In the laboratory, ZrSi2 (Cmcm, Z = 4, powder, Debye-Scherrer X-ray diffraction) shows a conventional cell volume of 199.8 Å³.
In the laboratory, TbPtSn (Fe2P type, P-62m, 9 atoms per cell) shows a conventional cell volume of 191.6 Å³.
According to lab measurements, Mn3AgN (Mn4N type, Pm-3m, 5 atoms per cell, 298 K) has a conventional cell volume of 64.92 Å³.
According to lab measurements, LaVSe2O (C2/m, Z = 4, 293 K, diffraction) has a conventional cell volume of 383.9 Å³.
According to lab measurements, CuS (covellite, P63/mmc, Z = 6) has a conventional cell volume of 204.4 Å³.
In the laboratory, SrI2 (Pbca, Z = 8, diffraction) shows a conventional cell volume of 994.7 Å³.
According to lab measurements, EuB4Ir4 (P42/n, Z = 2, diffraction) has a conventional cell volume of 231 Å³.
In the laboratory, ZrRe2 (MgZn2 type (C14), P63/mmc, Z = 4, X-ray diffraction) shows a conventional cell volume of 206.1 Å³.
In the laboratory, RbH (Fm-3m, 8 atoms per cell, diffraction) shows a conventional cell volume of 220 Å³.
According to lab measurements, Sc2Co3Si (P63/mmc, 12 atoms per cell, diffraction) has a conventional cell volume of 167.5 Å³.
In the laboratory, Sr3Ti2O7 (I4/mmm, Z = 2, diffraction) shows a conventional cell volume of 310.1 Å³.
According to lab measurements, MgCu2 (Fd-3m, 24 atoms per cell, diffraction) has a conventional cell volume of 341.5 Å³.
In the laboratory, AlN (wurtzite, P63mc, 4 atoms per cell) shows a conventional cell volume of 41.77 Å³.
In the laboratory, Zr2TlC (M2AX (211 MAX phase), P63/mmc, 8 atoms per cell) shows a conventional cell volume of 144.5 Å³.
In the laboratory, HgBa2Ca2Cu3O8 (tetragonal, P4/mmm, 16 atoms per cell, oxygen content 8+delta) shows a conventional cell volume of 234.8 Å³.
According to lab measurements, Zr6Co16Ge7 (Mg6Cu16Si7 type, Fm-3m, 116 atoms per cell) has a conventional cell volume of 1571 Å³.
According to lab measurements, CaCO3 (P-1, Z = 2, 295 K, diffraction) has a conventional cell volume of 120.3 Å³.
In the laboratory, Mn3Al2Si3O12 (Ia-3d, 160 atoms per cell, 293 K, diffraction) shows a conventional cell volume of 1573 Å³.
In the laboratory, UAsTe (I4/mmm, 12 atoms per cell) shows a conventional cell volume of 296.9 Å³.
According to lab measurements, C11H8AuCl2N (Cc, 92 atoms per cell, 293 K, diffraction) has a conventional cell volume of 1098 Å³.
According to lab measurements, K3NaTh2O6 (C2/c, 48 atoms per cell, diffraction) has a conventional cell volume of 852.3 Å³.
According to lab measurements, Be2Fe (MgZn2 type (C14), P63/mmc, 12 atoms per cell, β form) has a conventional cell volume of 105.3 Å³.
In the laboratory, CdGa2S4 (thiogallate, I-4, Z = 2) shows a conventional cell volume of 313.5 Å³.
In the laboratory, NiAl2O4 (spinel, Fd-3m, Z = 8, powder, XRD) shows a conventional cell volume of 518.4 Å³.